DFT-r2SCAN gives HfMoAs4 [Cm] a mean atomic volume of 18.4 Å^3/atom.
DD-RSH-CAM gives Zn_{Er} in CsErSe3Zn [Cmcm, No. 63] (remark: further charges may be stable; 4f levels left out) a transition level ε(1+/1−) measured from the VBM of 1.00 eV and a transition level ε(1+/1−) measured down from the CBM of 2.64 eV.
DFT-r2SCAN predicts that CuGe3La3 [Imm2, No. 44] (-3% biaxial strain parallel to (001)) has a mean atomic volume of 24.0 Å^3/atom.
As measured, O10Ru3Sr4 (Cmce) has a volume of 12.87 Å³/atom (diffraction). DFT-r2SCAN gives Ruddlesden–Popper O10Ru3Sr4 [Cmce, No. 64] a mean atomic volume of 12.8 Å^3/atom.
DFT-r2SCAN gives AgInO4Pd [Imma, No. 74] (at 300 kelvin) a size of cubic forces relative to harmonic forces in per cent for classical thermal motion of 16, a percent of heat-carrying phonon scattering due to four-phonon processes of 8 and a wave-like tunneling share of κL in percent of 7.
r²SCAN+rVV10 gives NaYGe2Br8 [P-1] an average QTAIM atomic volume of Na of 9.4 Å^3, an average QTAIM atomic volume of Y of 14.9 Å^3, an average QTAIM atomic volume of Ge of 18.7 Å^3 and an average QTAIM atomic volume of Br of 38.2 Å^3.
DFT-r2SCAN predicts that IrPd3Sc2Sn4 [P-4m2, No. 115] has a density of electronic states at εF of 0.62 per eV per atom.
DFT-r2SCAN predicts that Ga2Pt2Ti3 [C2/m, No. 12] has a density of states at the Fermi level with spin-orbit coupling of 0.41 per eV per atom.
DFT-r2SCAN predicts that B2Li2Na2O5 [Cmcm, No. 63] has a Vzz(Li) of 0.083 ×10²¹ V/m², a quadrupole asymmetry parameter for lithium of 0.53, an unsigned quadrupole coupling constant (QCC) of Li of 0.081 MHz, a highest ν_NQR(Li) of 0.042 MHz, a Vzz(B) of 2.60 ×10²¹ V/m² and a quadrupole asymmetry parameter for boron of 0.43.
As measured, Cu (Fm-3m) has a volume of 11.58 Å³/atom (diffraction). PET-OMAD-S (machine-learned potential) gives Cu [R-3m] a mean atomic volume of 11.3 Å^3/atom.
r²SCAN+rVV10 gives AsCl6KRb [P312, No. 149] an average QTAIM atomic volume of Rb of 29.3 Å^3, an average QTAIM atomic volume of K of 21.2 Å^3, an average QTAIM atomic volume of As of 11.8 Å^3 and an average QTAIM atomic volume of Cl of 34.1 Å^3.
DFT-r2SCAN gives SrCoO6I [P312] (remark: without LO-TO splitting) a highest Γ-point phonon frequency of 708 cm⁻¹.
HSE06+SOC gives electrons as charge carriers in HfMg2N4Ti [P2/m, No. 10] a thermopower S with 1e+18 carriers/cm³ at room temperature of -469 μV/K, a thermopower S with 1e+19 carriers/cm³ at room temperature of -278 μV/K, a thermopower S with 1e+20 carriers/cm³ at room temperature of -124 μV/K and a thermopower S with 1e+21 carriers/cm³ at room temperature of -38 μV/K.
DFT-r2SCAN gives Mg on Zn's site next to a vacancy of Zn in wurtzite ZnO [P63mc] a lowest energy found at a separation of 4.56 Å relative to the nearest-neighbor pair (charge state -2) of -0.02 eV.
PBEsol+DMFT at 600 K with a fixed double counting, paramagnetic predicts that AsCCr3 [Cmcm, No. 63] (double counting: fixed, bands: pbesol, kelvin: 600) has a DMFT bandgap Eg in the PM phase of 0.0 eV, a largest dynamically screened local magnetic moment along a single axis in the paramagnetic phase (DMFT) of 1.54 μB and a largest instantaneous local magnetic moment along one axis from DMFT of 2.41 μB.
DFT-r2SCAN gives CrIrPtV [Pmmm, No. 47] a R at λ = 450 nm of 65 %, a R at λ = 550 nm of 60 %, a R at λ = 633 nm of 60 % and a R at λ = 650 nm of 60 %.
DFT-r2SCAN predicts that Sr2Ru2O7 [Fd-3m] has an elastic stiffness C11 of 254 GPa, an elastic stiffness C12 of 117 GPa and an elastic stiffness C44 of 102 GPa.
r²SCAN+rVV10 predicts that the Fm-3m Ir(110)/F-43m BeS(110) interface (remark: this method failed a lab check: work of separation) has a work of separation (WoS) of 2.08 J/m2.
PET-OMat-S (machine-learned potential) predicts that CaCs2MgSb2 [P-4m2, No. 115] has a C44 of 8.21 GPa, a Γ-point frequency of the computational cell's topmost phonon branch of 206.9 cm⁻¹, a νH of 0.237, an isotropic aggregate VP of 2.860 km s⁻¹, an aggregate shear-wave velocity VS of 1.680 km s⁻¹ and a θD from elastic constants of 161.3 K.
DFT-r2SCAN predicts that Ba2CaSrTe4 [P2/m, No. 10] has a hole effective mass (harmonic mean over directions) of 0.419 m_0 and a ΔH_mix relative to BaSrTe2 (R-3m) and BaCaTe2 (R-3m) of 5.000 meV atom⁻¹.
DFT-r2SCAN gives Ba5N6Zr2 [P-1, No. 2] a per-atom electron population of the occupied Ba(5p) states of 5.9, a centroid of the occupied Ba 5p PDOS (E_VBM = 0) of -12.28 eV, a per-atom electron population of the occupied Zr(4d) states of 2.6, a centroid of the occupied Zr 4d PDOS (E_VBM = 0) of -1.73 eV, a per-atom electron population of the occupied N(2p) states of 4.5 and a centroid of the occupied N 2p PDOS (E_VBM = 0) of -1.07 eV.
DFT-HSE06 predicts that V_{Br} in Br4CuLi2Na [I-42m, No. 121] has a transition level ε(1+/1−) measured from the VBM of 2.76 eV and a transition level ε(1+/1−) measured down from the CBM of 1.27 eV.
DFT-PBEsol gives BaCCsFO3 [P-6m2, No. 187] a CBM effective mass of 0.52 m_0.
optB88-vdW predicts that N6TiWZr4 [P4mm, No. 99] (with the lattice vectors of HfZr4TiN6) has a DOS within ~0.4 eV of EF of 0.457 states/eV per atom.